{"formula": "Br1 I1 Li1 Rb1", "sg": "No. 63", "xc": "r²SCAN", "V/N [Å^3/atom]": 35.2}
{"formula": "LiTc2Rh3", "sg": "Amm2", "xc": "r²SCAN", "V/N [Å^3/atom]": 13.6}
{"formula": "SnAs2S", "sg": "Pmn21", "xc": "r2SCAN+rVV10", "V/N [Å^3/atom]": 24.2}
{"formula": "intermetallic PdHg", "sg": "No. 198", "xc": "r²SCAN", "V/N [Å^3/atom]": 18.1, "lab value": "PdHg (P4/mmm): volume 16.91 Å³/atom (diffraction)"}
{"formula": "Ge2 H1 N3", "sg": "No. 36", "xc": "r²SCAN", "V/N [Å^3/atom]": 11.6}
{"formula": "NiAs-type SnCu", "sg": "P63/mmc", "case": "+1.2% biaxial strain in the (0001) plane", "xc": "PBE+D3(BJ)+SOC", "V/N [Å^3/atom]": 18.8, "lab value": "unstrained SnCu (P63/mmc): volume 19.33 Å³/atom (diffraction)"}
{"formula": "MoB4", "sg": "R-3m", "xc": "r²SCAN", "V/N [Å^3/atom]": 8.2}
{"formula": "VF5", "sg": "C2221", "xc": "r2SCAN+U", "V/N [Å^3/atom]": 13.4, "lab value": "VF5 (Pnma): volume 14.16 Å³/atom (diffraction)"}